First-principles data

According to r²SCAN+D3(BJ)-ATM, dolerophanite (Cu2SO5) has a largest atomic spin magnetic moment of 0.703 μ_B. Measurements on Cu2SO5 (C2/m) find an ordered moment of 0.86 μB (monoclinic dolerophanite, for Cu, 1.5 K, neutron powder diffraction). According to HSE, Ag2MoBr6 in R-3, No. 148 (+1% uniaxial strain along [11-20]) has a largest atomic spin magnetic moment of 1.856 μ_B. At the DFT-LDA level, the (111) surface of Pu3Ga in Pm-3m (7.7 Å film) (remark: not the ground state; doubtful: differences from other cells or methods may come from unequal k-meshes, smearings or other settings) shows a largest atomic spin magnetic moment of 4.895 μ_B. At the r²SCAN level, AgNi2AlO4 in I-42m (+2.4% biaxial strain in the (110) plane, other dimensions held) shows a largest atomic spin magnetic moment of 1.650 μ_B, an E_strained − E_unstrained of -39.66 meV/atom and an average of the two in-plane principal stresses (tension taken as positive) of 2.729 GPa. According to MVS, OsAlCl6 in R-3m, No. 166 (remark: not the ground state) has a largest atomic spin magnetic moment of 0.830 μ_B. At the r²SCAN level, RbCrSnSe4 in P1 shows a largest atomic spin magnetic moment of 3.126 μ_B. According to GGA-PBEsol, Na2AuCoO4 in Pm, No. 6 (at 2 GPa) has a largest atomic spin magnetic moment of 1.484 μ_B. According to HSE, TiAlO3 in R-3, No. 148 (+1% biaxial strain in the (0001) plane, other dimensions held) (remark: doubtful: the cells may be in different spin or electronic states, so their differences needn't come from the stated change) has a largest atomic spin magnetic moment of 0.862 μ_B. According to GGA-PBEsol, the Ru_Ga defect (site 2 of 2) in CaGa4O7 in C2/c, No. 15 (1 in 16) (remark: doubtful: differences from other cells or methods may come from unequal k-meshes, smearings or other settings) has a largest atomic spin magnetic moment of 0.562 μ_B. At the BEEF-vdW level, alpha-TeVO4 in P21/c shows a largest atomic spin magnetic moment of 0.992 μ_B. According to r²SCAN, Na3CrCl6 in P-31c has a largest atomic spin magnetic moment of 2.721 μ_B. At the HSE level, BaCaMnCoO5 in I4/mmm, No. 139 (-1% uniaxial strain along [001]) shows a largest atomic spin magnetic moment of 3.458 μ_B. According to HSE, CuMoO4 (copper molybdate) in P4/nbm, No. 125 has a largest atomic spin magnetic moment of 0.648 μ_B. At the r²SCAN level, α-manganese(II) sulfate (-3.6% biaxial strain in the (001) plane) shows a largest atomic spin magnetic moment of 4.197 μ_B, an E_strained − E_unstrained of 13.69 meV/atom and an average of the two in-plane principal stresses (tension taken as positive) of -5.112 GPa. As measured, unstrained MnSO4 (Cmcm) has an ordered moment of 4.8 μB (for Mn, 4.2 K, neutron powder diffraction). At the HISS level, the Fe_Co defect in CoCuO3 in R-3, No. 148 (1 in 8) shows a largest atomic spin magnetic moment of 1.139 μ_B. According to AM05, BaMnOsO6 in P312, No. 149 (spins parallel) has a largest atomic spin magnetic moment of 2.363 μ_B. According to HSE12s, SrFeSb2O6 in R3, No. 146 (on the lattice of CaFeSb2O6) has a largest atomic spin magnetic moment of 3.707 μ_B. According to M08-SO, BaFeSeO6 in P312, No. 149 has a largest atomic spin magnetic moment of 2.306 μ_B. According to HISS, CuCl3 in C2/m, No. 12 (-3.6% uniaxial strain along [001], other dimensions held) has a largest atomic spin magnetic moment of 0.826 μ_B. According to WC, A15 vanadium-gallium in Pm-3n, No. 223 (on the lattice of V3Al) (remark: doubtful) has a largest atomic spin magnetic moment of 0.000 μ_B. At the HSE level, Nd2CuO4 (neodymium cuprate) in I4/mmm, No. 139 (remark: doubtful) shows a largest atomic spin magnetic moment of 2.822 μ_B. When Nd2CuO4 (I4/mmm) is measured, the ordered moment is 1.3 μB (for Nd, roughly, at 0.4 K, by neutron scattering, on a single crystal). At the HSE level, Fe3GaTl2 in P4/mmm, No. 123 shows a largest atomic spin magnetic moment of 3.026 μ_B. At the HSE level, a (11-20)-oriented Rb2NaMnH6 surface in P-3m1, No. 164 (5.9 Å film) (remark: doubtful: two programs disagree under PBEsol) shows a largest atomic spin magnetic moment of 1.763 μ_B. At the HSE level, Nb2MoReSe8 in P3m1, No. 156 (on the lattice of Nb2MoReS8) shows a largest atomic spin magnetic moment of 0.592 μ_B.